DFT results

[r2SCAN meta-GGA] intermetallic TiPdNiAl in #216: V/N = 13.8 Å³ per atom
[r2SCAN meta-GGA] Y2WO6 (yttrium tungsten oxide) in #19: distance to the convex hull = 25 meV per atom, E_coh per atom = 6.99 eV/atom, calculated density = 6.51 g/cc, ΔE_f with SOC = -3.290 eV/atom; vs expt.: Y2WO6 (P2/c): formation enthalpy = -2929 kJ/mol; Y2WO6 (P21/m): density = 6630 kg/m³
[r2SCAN meta-GGA] intermetallic HfZrMn4 in #186: C11 = 205 GPa, C12 = 31.8 GPa, C13 = 28.6 GPa, C33 = 209 GPa, C44 = 81.7 GPa
[r2SCAN meta-GGA] BeInPO4 in #33: magnitude of e²qQ/h at the In site = 145 MHz, frequency of the uppermost In NQR line = 23.4 MHz, zz component of the P electric-field-gradient tensor in its principal axis system = -0.53 ×10²¹ V/m², P quadrupolar asymmetry parameter η_Q = 0.60
[PET-OMAD-S (machine-learned potential)] intermetallic Hf3RuZn2 in #123 (remark: without LO-TO splitting): highest phonon wavenumber at q = 0 (without LO–TO splitting) = 179 1/cm
[r2SCAN meta-GGA] Sr2Pd6As5 (strontium palladium arsenide) in #139: lowest principal value of ρ_e-ph at 300 K from r2SCAN with any correction for spin-orbit interaction = 49.98 μΩ·cm
[r2SCAN meta-GGA] intermetallic LaRhZn2 in #59: CIE 1976 lightness = 78, CIE 1976 a* coordinate = 1, CIELAB b* = 2, chroma in the CIE L*a*b* colour space = 2
[DFT (PBEsol)] HfTaPt6 in P63/mmc: ΔE_f = -0.89 eV/atom
[r2SCAN meta-GGA] MgO (magnesium oxide) in #225, (V_O–V_O) defect complex: binding energy (positive if bound) for V_O^{+2} + V_O^{+2} → (V_O–V_O)^{+4} = -1.45 eV, binding energy (positive if bound) for V_O^{+1} + V_O^{+2} → (V_O–V_O)^{+3} = -0.53 eV, binding energy (positive if bound) for V_O^{+1} + V_O^{+1} → (V_O–V_O)^{+2} = -0.38 eV, binding energy (positive if bound) for V_O^{0} + V_O^{+1} → (V_O–V_O)^{+1} = 0.38 eV, binding energy (positive if bound) for V_O^{0} + V_O^{0} → (V_O–V_O)^{0} = 0.12 eV
[PBE+U] 3R-CuCrO2: ΔE_f = -1.74 eV/atom; vs expt.: formation enthalpy = -670.8 kJ/mol, or -1.738 eV/atom (delafossite 3R, powder, 298 K, third-law analysis of literature emf data with measured heat capacity)
[HSE03] fluorite-type CoSi2, shear strain of +2.25% between the [110] and [001] directions: softest optical mode frequency at q = 0 (negative if unstable) = 332.2 1/cm
[r2SCAN meta-GGA] Sc3BiP2 (scandium bismuth phosphide) in #194: shear modulus μ = 45.7 GPa, E = 117 GPa, Poisson coefficient = 0.28, calculated density = 5.30 g/cc, hydrostatic bulk modulus = 87.8 GPa, universal anisotropy factor A_U = 0.63